Simulation summary

NH$_{4}$Sm(C$_{2}$O$_{4}$)(SO$_{4}$)·H$_{2}$O [P2$_{1}$/c] / r²SCAN+rVV10 / mean Bader charge (N) -1.16 e / mean Bader charge (H) 0.55 e / mean Bader charge (Sm) 2.36 e / mean Bader charge (C) 1.76 e / mean Bader charge (S) 4.11 e / mean Bader charge (O) -1.35 e
CsKPdF$_{6}$ [P3m1] / r2SCAN / calculated band gap 2.78 eV
Na3GaP2 [Ibam] / r²SCAN shifted to the HSE06 gap / calculated onset above band gap 0.23 eV / onset of direct absorption at 10 per μm 2.31 eV / direct absorption at 589 nm 1.8 per μm / efficiency of an ideal solar cell 0.5 μm thick by direct absorption 18.9 %
ZnNiSnF6 [P312] / r²SCAN+U / electron density of states mass 6.6 m_e / effective density of conduction states at 300 K 4.3e+20 per cm³ / distance to the next conduction band of its spin 0.03 eV / hole mass 1.6 m_e / hole density of states mass 2.3 m_e / effective density of valence states at 300 K 9e+19 per cm³
Ir(001) on top of Zr-terminated SrZrO$_{3}$(010) / r²SCAN+rVV10 (remark: this method failed a lab check: a work of adhesion's change between two substrates) / work of separation 1.75 J/m² / work of adhesion (at most twice the metal's surface energy) 1.75 J/m² / contact angle 120 degrees
La$_{3}$AgGeS$_{7}$ [P6$_{3}$] / r2SCAN / elastic constant (C11) 107 GPa / elastic constant (C12) 36.9 GPa / elastic constant (C13) 47.1 GPa / elastic constant (C33) 109 GPa / elastic constant (C44) 33.8 GPa
RbLiPuS$_{3}$ [P2$_{1}$/m] / r²SCAN+rVV10 / effective density of valence states at 300 K 7.9e+19 per cm³ / distance to the next valence band of its spin 0.02 eV / distance to the valence top of the other spin 0.62 eV
beta-Sn [I4$_{1}$/amd] / r2SCAN / highest phonon frequency 131 cm-1 / mean phonon frequency 84 cm-1 / Debye temperature of the mean phonon frequency 161 K / widest phonon gap 0 cm-1 / zero point energy 15.6 meV/atom / isochoric specific heat at 298 K 0.207 J/(g K) [observed: Debye temperature = 200 K (compiled low-temperature limit)]
YGaS$_{3}$ [Ama2], Ga self-interstitial, growth conditions most conducive to defect formation / r²SCAN+rVV10 with HSE06 band edges (remark: further charges may be stable) / formation energy with Fermi level in mid gap 0.50 eV
C$_{9}$H$_{6}$F$_{3}$NOS [P2$_{1}$] / r²SCAN+rVV10 shifted to the HSE06 gap / refractive index at 589 nm (at 32° from a) 1.63 / refractive index at 589 nm (along b) 1.80 / refractive index at 589 nm (at 47° from c) 1.98
BaH$_{2}$SiP$_{4}$O$_{14}$ [P$\bar{1}$], 600 K / r2SCAN / cubic forces at classical thermal displacements percent of harmonic 19
La$_{2}$Mg$_{3}$Ni$_{2}$Ga [Cm] / r2SCAN / absorption of a small sphere in water (400 to 700 nm) 16 μm²/μm³ / absorption of a small sphere in water (700 to 1350 nm) 5.1 μm²/μm³
Si$_{2}$(CN$_{2}$)N$_{2}$ [Aea2], vacancy on the N sublattice, Wyckoff site 8b, x = 0.03, y = 0.09, z = 0.06 / HSE06 (remark: further charges may be stable) / transition level above valence band (+1/0) 2.95 eV / transition level below conduction band (+1/0) 2.84 eV / transition level above valence band (0/-1) 3.91 eV / transition level below conduction band (0/-1) 1.89 eV
Sc$_{3}$Ni$_{2}$Ga [P4/mmm] / r2SCAN / interband ε2 (0.5 eV) 44 / interband ε2 (0.75 eV) 33 / interband ε2 (1 eV) 18 / interband ε2 (1.25 eV) 15 / interband ε2 (1.5 eV) 11 / interband ε2 (2 eV) 13
NaCdSe [P$\bar{1}$] / r²SCAN+rVV10 / volume 24.4 Å³ per atom
Ba(O$_{2}$)F$_{3}$ [P$\bar{1}$] / r²SCAN+rVV10 shifted to the HSE06 gap / refractive index at long wavelengths 1.73 / electronic permittivity 2.98 / refractive index at 589 nm 1.86 / birefringence at long wavelengths 0.536 / birefringence at 589 nm 0.760 / onset of direct absorption at 1 per μm 2.69 eV